Computed values

Measurements on BN (hexagonal layered (hBN), P63/mmc) find a size of the birefringence of 0.9 (single crystal, at 250 nm, optically negative, imaging spectroscopic ellipsometry). Measurements on BN (zincblende, F-43m) find a refractive index of 2.117 (nominally at 540-590 nm). Calculations on BN (space group Fm-3m) with r2SCAN, of the electrons alone, at long wavelengths yield a refractive index of 2.837 and a birefringence of 0.000.
Calculations on Cu4KP2 (space group R-3m) with a learned potential, quasi-harmonic to first order, on a structure that the potential relaxed and DFT didn't yield a mean linear thermal expansion at 300 K by a learned potential of 20.8 10⁻⁶/K, a mean Grüneisen parameter at 300 K by a learned potential of 1.64, a thermal pressure coefficient at 300 K by a learned potential of 3.85 MPa/K, a thermal expansion along a at 300 K by a learned potential of 16.3 10⁻⁶/K, a thermal expansion along b at 300 K by a learned potential of 16.3 10⁻⁶/K and a thermal expansion along c at 300 K by a learned potential of 29.9 10⁻⁶/K.
With PBEsol, we obtain for calcite-type InBO3 (space group R-3c) a static dielectric constant of 10.
With HSE06@PBE, we obtain for In2AlGaO6 (space group Cm) (+0.8% biaxial strain in the (001) plane) a calculated smallest direct gap of 3.453 eV.
With HSE06, we obtain for Cs3FrCl4 (space group Pm-3m) a calculated band gap of 5.9 eV.
With HSE06, we obtain for HgRbFr2F5 (space group Pmc21) a calculated band gap of 3.6 eV.
With r2SCAN, we obtain for Al3OsRe4 (space group P4/mmm) a bulk modulus of 265 GPa.
Calculations on Cs2Po (space group Pnma) with HSE06 yield a calculated band gap of 2.0 eV.
With PBE+D3(BJ), we obtain for Br substituting for S (site 3 of 5) in Ta2Mo2S5Te3 (space group Cm) (1 in 10) (remark: doubtful) a density of states within about 0.4 eV of the Fermi level of 0.368 states/eV per atom.
Calculations on ilmenite-type SnTiO3 (space group R-3) with r2SCAN yield a volume of 16 Å³ per atom.
Calculations on BeSO4 (space group P-43n) with r2SCAN+rVV10 yield a lowest optical vibration at Γ of 118 cm⁻¹ and a highest vibration at Γ, with the longitudinal shift of 1264 cm⁻¹.
Calculations on NiCaF6 (space group R-3) with r2SCAN+U yield a formation energy of -2.6 eV per atom.
Calculations on RhRu3 (space group Pm-3m) with r2SCAN yield a volume of 14 Å³ per atom.
With a hybrid's calculation of manganese's light (HSE06 ΔSCF on r2SCAN+U's structure, scaled to measurement), we obtain for KCaPO4 (space group P3m1) an energy of Mn²⁺'s emission of 2.19 eV.
With PBEsol, we obtain for AlCo (space group P-6m2) a lowest optical phonon at the zone centre (negative if imaginary) of 236.8 cm⁻¹.
Measurements on Ca2H2P2O8 (P1) find a volume of 11.05 Å³/atom (diffraction). Calculations on Ca2H2P2O8 (space group C2) with r2SCAN yield a volume of 11 Å³ per atom.
With revPBE+D3(BJ), we obtain for KF (space group Fm-3m) (-2% uniaxial strain along [001]) (remark: doubtful) a hole mass (harmonic mean over directions) of 2.801 m_e.
Calculations on ScCuBaS3 (space group Cmcm) with r2SCAN+rVV10 yield a volume of 21 Å³ per atom.
With Boltzmann equation in PET-MAD, on a structure that the potential relaxed and DFT didn't, we obtain for Ra3SnS (space group Pnma) (temperature: 300) a mean lattice thermal conductivity at 300 K by the Boltzmann equation in a learned potential of 0.45 W/(m K), a lattice thermal conductivity in its best direction at 300 K by the Boltzmann equation in a learned potential of 0.58 W/(m K), a lattice thermal conductivity in its worst direction at 300 K by the Boltzmann equation in a learned potential of 0.37 W/(m K), a ratio of the best direction's lattice thermal conductivity to the worst's at 300 K by the Boltzmann equation in a learned potential of 1.58, a mean lattice thermal conductivity with one isotope of each element at 300 K by the Boltzmann equation in a learned potential of 0.45 W/(m K) and a mean width of the phonons, as a share of their frequency, at 300 K by the Boltzmann equation in a learned potential of 6.3 %.
Calculations on layered α-AlLiO2 ((11-20) biaxial strain, ε = +1.6%) with PBEsol (remark: doubtful) yield a hole mass (harmonic mean over directions) of 1.702 m_e.
With r2SCAN+rVV10, we obtain for LaCN2Cl (space group P21/m) a shear modulus of 41 GPa and a Young's modulus of 106 GPa.
Calculations on Na2LiBN2 (space group P42/mnm) with HSE06 yield a calculated band gap of 2.4 eV.
Calculations on AuCs5Te2 (space group R-3m) with PBE yield a volume of 62 Å³ per atom.
With PBE, we obtain for Li5AuCl6 (space group R3) ([0001] axis strained by +2.4%, remaining dimensions unchanged) an electron effective mass of 0.61 electron masses.
Calculations on Ba2AlGaSi2H2 (space group Cm) with PET-OMAD-S (machine-learned potential) yield a transverse speed of sound in a polycrystal of 2.876 km/s and an elastic Debye temperature of 347.3 K.
Calculations on Li2CdGe (space group I4/mmm) with r2SCAN yield a magnetic moment of 0.0 μB per atom.
With PBEsol with the coupling to phonons, we obtain for PdCaH2 (space group P4/mmm) a Sommerfeld coefficient γ of 3.32 mJ/(mol K²).
With r2SCAN, we obtain for BaMnP2 (space group Imm2) a formation energy of -0.9 eV per atom.
Calculations on ordered Cs0.5Na0.5InTe2 (space group P4/nbm) with HSE06 yield a calculated least direct gap of 1.56 eV.
Experimentally, In (I4/mmm) has an electron–phonon coupling constant of 0.8 (recommended thermodynamic lambda). With PBEsol, we obtain for In (space group Cmce) a lowest optical phonon at the zone centre (negative if imaginary) of 48.42 cm⁻¹, an electron-phonon coupling constant λ of 0.408 and an electrons' mean free path at 300 K of 12.85 nm.
With r2SCAN+rVV10, we obtain for CaGeTe2 (space group R-3m) a density of 5.18 g/cm³ and a cohesive energy of 3.72 eV/atom.
Calculations on Ru3NbTi2 (space group P4/mmm) with PET-OMAD-S (machine-learned potential) yield a lowest optical phonon at the zone centre (negative if imaginary) of 103.6 cm⁻¹.